Calculated properties

## PtNi₄CuAl₆ [Pm], +1.5% strain applied along the [010] axis
DFT-PBE results
mean atomic volume: 13 Å3/atom

## Cs₂Pt₃Te₄ [Fmmm]
r2SCAN+rVV10 results
mean atomic volume: 33 Å3/atom

## fluorite CdF₂ [Fm3̄m]
DFT-r2SCAN results
mean atomic volume: 13 Å3/atom
expt.: volume 13.03 Å³/atom (diffraction)

## TiS₂ [I4₁/amd]
DFT-PBEsol results
mean atomic volume: 19 Å3/atom
expt.: TiS2 (C2/m): volume 39.12 Å³/atom (diffraction)